Cs-Li-Pt compound CsLi3Pt6 (space group #162); r2SCAN meta-GGA; net magnetization 0.00 Bohr magnetons per atom
manganese ruthenium vanadium oxide MnRuVO6 (space group #149); r²SCAN+U; formation energy -1.84 eV per atom
titanium tantalum nitride TiTaN2 (space group #187); r2SCAN meta-GGA (remark: without LO-TO splitting); highest optical phonon frequency at Γ 689 cm⁻¹
8H-ZnS, neutral vacant Zn site (Va_Zn) (site 2 of 4), 48-atom host supercell; DFT-LDA (remark: doubtful: the moment doesn't fit the electron count, so bands are partly filled on this k-mesh); net spin magnetisation per cell 0.660 μ_B; largest local spin magnetic moment μ_spin 0.123 μ_B
gold oxide Au2O3 (space group #43); r2SCAN meta-GGA; mass density 11.08 g/cc; energy above the lowest-energy combination of other phases -46 meV/atom; cohesive energy (E_coh) 3.22 eV per atom [expt.: density 10.61 g/cm³]
platinum sulfide PtS (space group #131), -1.5% uniaxial strain parallel to [001]; DFT (PBEsol); cell parameter a 3.497 Å; lattice constant c 5.975 Å; mass density 10.32 g/cc; mean NN distance 2.300 Å; shortest bond length from Pt to its first coordination sphere 2.300 Å; distance from Pt to its farthest first-shell neighbor 2.300 Å [expt.: unstrained PtS (P42/mmc): a = 3.47, c = 6.11 Å (X-ray powder diffraction); unstrained PtS (cooperite, P42/mmc): density 10.254 g/cm³ (298 K, X-ray diffraction)]
Mo-Ta-W compound MoTaW2 (space group #123); DFT-LDA; average DOS within approximately ±0.2 eV of the Fermi level 0.393 states/eV per atom; Fermi-surface average of v_F 7.886 10⁵ m/s
Dy-Mg-Bi compound Dy4MgBi5 (space group #166); r2SCAN meta-GGA (remark: 4f levels left out); calculated energy gap 0.00 eV
calcium manganese iron oxide CaMn4Fe3O12 (space group #204), double counting: following, kelvin: 600; PBEsol+DMFT at 600 K, paramagnetic; DMFT-calculated electronic gap of the paramagnet 0.0 eV; largest long-lived local moment of the paramagnet along a single axis from dynamical mean-field theory 4.7 μ_B
LiMgAuC4 (space group C2); r2SCAN meta-GGA; formation energy 0.31 eV per atom
titanium tin sulfide TiSnS2 (space group #166); r2SCAN meta-GGA; net magnetization 0.00 Bohr magnetons per atom
rubidium copper zirconium sulfide RbCuZrS3 (space group #63); DFT (PBE); net magnetization 0.00 Bohr magnetons per atom
lead thorium fluoride PbThF6 (space group #174); DD-r²SCANH with spin-orbit coupling; calculated energy gap 8.27 eV
SnP2S6 (space group #146), 2D form, thickness 1 layer; HSE06@PBE; calculated energy gap 2.24 eV [expt.: bulk SnP2S6 (layered rhombohedral R3): band gap 2.3 eV (single crystal, UV-Vis-NIR transmission)]
BP (space group #225); WC; average DOS within approximately ±0.2 eV of the Fermi level 0.382 states/eV per atom; Fermi-surface average of v_F 11.00 10⁵ m/s
MgGeN2 (space group #156), (0001) in-plane biaxial strain of +0.8%; DFT (PBEsol); strain energy 1.400 meV/atom; average in-plane stress (σ_xx + σ_yy)/2 (tensile > 0) 2.444 GPa
B2 IrAl; DFT (PBEsol); Voigt–Reuss–Hill shear modulus 100.3 GPa; Hill Young's modulus E_H 265.5 GPa; elastic stiffness coefficient c11 331.5 GPa; elastic stiffness coefficient c12 208.6 GPa; elastic stiffness coefficient c44 139.4 GPa; VRH Poisson's ratio 0.323
Cr2Ti2CN3 (space group R-3m); r2SCAN meta-GGA; formation energy -1.16 eV per atom
scandium uranium nitride Sc4UN5 (space group #139); r2SCAN meta-GGA; site magnetic moment (max.) 0.90 μ_B; saturation magnetisation μ_0M_s 0.00 T; modulus of the electron spin polarization P(E_F) 0.0 %; energy by which FM order is favored over the best competing order -4 meV per magnetic atom
Nb-Mo compound NbMo (space group #67); r2SCAN meta-GGA; VRH Poisson's ratio 0.344; longitudinal sound speed in the polycrystalline material 5.848 km s⁻¹; polycrystalline shear wave velocity 2.853 km s⁻¹; Debye temperature Θ_D from the average sound velocity 373.2 K [expt.: Nb0.5Mo0.5 (alloy, bcc, Im-3m): Debye temperature 380 K (calorimetric)]
Heusler YAu2In; PET-OMAD-S (machine-learned potential); B_0 100 GPa
lanthanum yttrium sulfide LaYS2 (space group #123); PET-OMAD-S (machine-learned potential); cell volume per atom 22.5 Å³ per atom
TlBiF4 (space group C2/m); r²SCAN+rVV10; mass density 8.46 g/cc; energy above the lowest-energy combination of other phases 10 meV/atom; cohesive energy (E_coh) 3.83 eV per atom
CsAu2 (space group P6/mmm); RPBE; cell volume per atom 37.4 Å³ per atom